Calculated properties

Li3TaO4 (C2/c) was studied in r²SCAN, where its average volume per atom equals 9.3 Å3/atom. As measured, Li3TaO4 (P2/c) has a volume of 9.40 Å³/atom (diffraction).

GdRh3B2 (P6/mmm) was studied in r²SCAN, where its max. atomic moment equals 7.18 μ_B, its saturation magnetisation μ_0M_s equals 1.08 T, its modulus of the electron spin polarization P(EF) equals 8 % and its E(lowest non-FM order) − E(FM) equals 15 meV per magnetic atom. Experiment gives GdRh3B2 (P6/mmm) a saturation moment per atom of 1.283 μB.

TlGaCl4 (I41/a) was studied in optB86b-vdW, where its magnetic moment equals 0.00 μ_B/atom.

InOCl (Pmmn) was studied in optB86b-vdW, where its exfoliation energy (E_exf) equals 15.6 meV/Å^2, its ionisation energy of a free-standing layer equals 7.83 eV, its net magnetic moment per unit area of a freestanding monolayer equals 0 μB per nm², its theoretical difference between the minimum direct gap and the fundamental band gap of the freestanding monolayer equals 0.22 eV and its theoretical band gap increase from bulk to freestanding monolayer equals 0.31 eV.

An ultrathin sheet of monoclinic GaTe (C2/m) (2 layers thick) was studied in PET-OMAD-S+D3(BJ) (machine-learned potential), where its cleavage energy Ecl equals 0.52 J m⁻².

Within LDA, AgSbTe2 (R-3m) is found to have an average volume per atom of 26.3 Å3/atom. When AgSbTe2 (P4/mmm) is measured, the volume is 27.91 Å³/atom (293 K, diffraction).

Within LDA, ScCu2InO4 (P-3m1) (remark: doubtful) is found to have an εs of 10.9.

InP, doped with 10^16.3 cm⁻³ Mg, grown at 750 °C with anion share 1 was studied in HSE (33% exact exchange) defect energies in mass action, where its log10 of the free hole concentration p in cm⁻³ equals 16.29, its log10 of the number of compensating elementary charges per cm³ equals 13.72 and its thermodynamic supersaturation equals -0.0352 eV.

LuYF6 (P-6m2) was studied in HSE06, where its theoretical band-gap energy equals 9.88 eV.

Within r²SCAN+rVV10, TlGaSb2O8 (Imm2) is found to have a ΔHf of -1.52 eV per atom.

CrB2O4 (I-4) was studied in r²SCAN+U, where its average volume per atom equals 8.7 Å3/atom.

hexagonal diamond Si (P6_3/mmc) (shear strain of +1.5% between the [1-100] and [11-20] directions) was studied in RPBE, where its lowest optical phonon frequency at Γ (imaginary shown as negative) equals 105.8 cm⁻¹.

Within r²SCAN, Ho5In3 (Pbam) is found to have an average volume per atom of 27.7 Å3/atom.

Within GW (G0W0 from PBE), zinc-blende AlP (F-43m) (under biaxial strain of +3% in the (001) plane, other dimensions fixed) is found to have a theoretical smallest direct gap of 3.579 eV. When unstrained AlP (F-43m) is measured, the smallest direct gap is 3.56 eV (300 K).

Within r²SCAN0, MgZrF6 (R-3) is found to have a magnetic moment of 0.00 μ_B/atom.

WMoO6 (Amm2) was studied in LDA (remark: doubtful: the gap is so narrow that the bands may be crossed or inverted), where its theoretical smallest direct gap equals 0.854 eV.

BaSrSi4 (P6/mmm) was studied in r²SCAN, where its smallest eigenvalue of the plasma frequency tensor equals 2.88 eV, its flat-surface solar absorptance equals 40 %, its −ε′/ε″ (555 nm) equals 0.22, its power reflection coefficient at 555 nm equals 49 %, its light transmittance τv of a layer of thickness 10 nm under daylight illumination equals 66 % and its ΔR between polarizations at 555 nm equals 39 points.

AuGa2 (Fm-3m) was studied in r²SCAN, where its electronic density of states near the Fermi level (within about 0.2 eV) equals 0.288 states/eV per atom, its average Fermi velocity equals 11.68 10⁵ m/s, its orientationally averaged unscreened plasma frequency equals 7.726 eV and its bulk resistivity × MFP, directional mean equals 10.48 10⁻¹⁶ Ω m².

ZrBeSi (P-6m2) was studied in PBE, where its ΔHf equals -0.75 eV per atom.

Within r²SCAN, ZrZn2Al (P4/mmm) is found to have an average volume per atom of 16.5 Å3/atom.

Within PBE, K3LiBr4 (Pm-3m) (remark: doubtful: the cell and its end members may not have kept one structure) is found to have an excess enthalpy over a mechanical mixture of Fm-3m LiBr and Fm-3m KBr of 80.18 meV atom⁻¹.

CaCuSb2 (P4/nmm) was studied in r²SCAN+rVV10, where its smallest eigenvalue of the plasma frequency tensor equals 2.67 eV, its flat-surface solar absorptance equals 37 %, its −ε′/ε″ (633 nm) equals 0.86, its power reflection coefficient at 633 nm equals 61 %, its light transmittance τv of a layer of thickness 10 nm under daylight illumination equals 62 % and its ΔR between polarizations at 633 nm equals 42 points.

Within r²SCAN, AgCd2F6 (C2/m) is found to have a magnetic moment of 0.00 μ_B/atom.

ThCBr (C2/m) was studied in r²SCAN+rVV10, where its photon-energy span of the optically clear window above the lowest-lying plasmon mode equals 0.00 eV, its width of the spectral range with hyperbolic behavior equals 1.15 eV, its chroma equals 13, its lightness in CIE L*a*b* colour space equals 60, its CIELAB red–green component equals 1 and its yellowness (b*) equals 13.

In7Si8O16Se7 (P-6) was studied in r²SCAN+rVV10, where its ρ equals 3.96 g/cm³, its decomposition energy ΔEd (compound minus competing phases) equals 33 meV atom⁻¹ and its cohesive energy (E_coh) equals 5.34 eV per atom.

zinc-blende SiGe (F-43m) was studied in CHGNet 0.3.0 (machine-learned potential), where its average volume per atom equals 22.1 Å3/atom.

Al2PSb (P-4m2) (uniaxial [110] strain of +2.4%, laterally clamped) was studied in PBEsol+D3(BJ), where its theoretical band-gap energy equals 0.50 eV.

Within PBEsol, CaCuSe2 (P4/mmm) is found to have an average volume per atom of 22.2 Å3/atom.

Within PBEsol, MgAuSn (P63mc) (remark: without LO-TO splitting) is found to have a highest phonon wavenumber at q = 0 (without LO–TO splitting) of 217 cm⁻¹.

Within r²SCAN+U+rVV10, MnV2O4 (I41/amd) is found to have a max. atomic moment of 4.00 μ_B, a saturation magnetisation μ_0M_s of 0.15 T and an E(lowest non-FM order) − E(FM) of -29 meV per magnetic atom. As measured, MnV2O4 (Fd-3m) has an ordered moment of 4.2 μB (for Mn, roughly, at 5 K, by neutron diffraction, on a powder). As measured, MnV2O4 (spinel, Fd-3m) has a saturation moment per atom of 0.293 μB.

HfIr2 (Fd-3m) was studied in PBE, where its average volume per atom equals 16.9 Å3/atom.

Within PBEsol, EuBiO4 (C2/c) is found to have a f → unoccupied band transition energy within Hubbard-I of 6.0 eV.